Simulation summary

PET-OMAD-S (machine-learned potential) run on SrZnAsF in P4/nmm finished: cell volume per atom = 18.7 Å³ per atom
r2SCAN run on CsNa4PbSb in #160 finished: cell volume per atom = 35.4 Å³ per atom
r2SCAN run on Na4Al3Si3O12(NO3) in Ccc2 finished: cell volume per atom = 13.8 Å³ per atom
PBEsol run on Ac2MgO4 in #64 finished: cell volume per atom = 14.5 Å³ per atom
PBE run on Ce2PtIn8 in #123 finished: cell volume per atom = 25.1 Å³ per atom
PET-OMAD-S (machine-learned potential) run on C-type Lu2Si2O7 finished: cell volume per atom = 12.7 Å³ per atom; vs lab value: volume 12.51 Å³/atom (293 K, diffraction)
PBE run on rock-salt HfN finished: cell volume per atom = 11.7 Å³ per atom; vs lab value: volume 11.53 Å³/atom (diffraction)
r2SCAN run on Fe2SiN3 in #36 finished: cell volume per atom = 10.6 Å³ per atom
PBEsol run on Si2P2O in Cmc21 finished: cell volume per atom = 18.0 Å³ per atom
r²SCAN+rVV10 run on LuIn7P8S32 in #5, no spin finished: cell volume per atom = 24.1 Å³ per atom
r²SCAN+U run on KBaCo2O4 in #82 finished: cell volume per atom = 15.0 Å³ per atom
PBEsol run on Li2SO4·H2O in P1 finished: cell volume per atom = 10.2 Å³ per atom; vs lab value: Li2H2SO5 (P21): volume 10.33 Å³/atom (diffraction)
PBEsol run on CO2 in I-42d finished: cell volume per atom = 7.6 Å³ per atom; vs lab value: CO2 (Pa-3): volume 14.82 Å³/atom (150 K, diffraction)
r2SCAN run on YB3O6 in #9 finished: cell volume per atom = 8.1 Å³ per atom
HSE06 run on chalcopyrite LiGaTe2 in I-42d finished: cell volume per atom = 30.1 Å³ per atom
PBE run on WTa2Pt in #123 finished: cell volume per atom = 16.9 Å³ per atom
SCAN run on cubic Laves phase LaAl2 in Fd-3m finished: cell volume per atom = 22.3 Å³ per atom
r2SCAN run on HfZrTi2N4 in Cmmm finished: cell volume per atom = 10.8 Å³ per atom
PET-MAD-S 1.6 (machine-learned potential) run on Al2Ga2SbAs3 in P3m1, 2 + 2 superlattice finished: cell volume per atom = 24.3 Å³ per atom
PBEsol run on scheelite-type LuVO4 in #88 finished: cell volume per atom = 11.2 Å³ per atom; vs lab value: LuVO4 (I41/amd): volume 12.80 Å³/atom (298 K, diffraction)
r²SCAN+rVV10 run on Rb4CdBr6 in #167 finished: cell volume per atom = 35.5 Å³ per atom; vs lab value: volume 36.26 Å³/atom (diffraction)
PBE run on BaRh2Ge2 in I4/mmm finished: cell volume per atom = 21.6 Å³ per atom
AM05 run on ordered In0.5Ga0.5P in #166 finished: cell volume per atom = 18.3 Å³ per atom
LDA run on fcc Pt finished: cell volume per atom = 14.8 Å³ per atom; vs lab value: volume 15.09 Å³/atom (diffraction)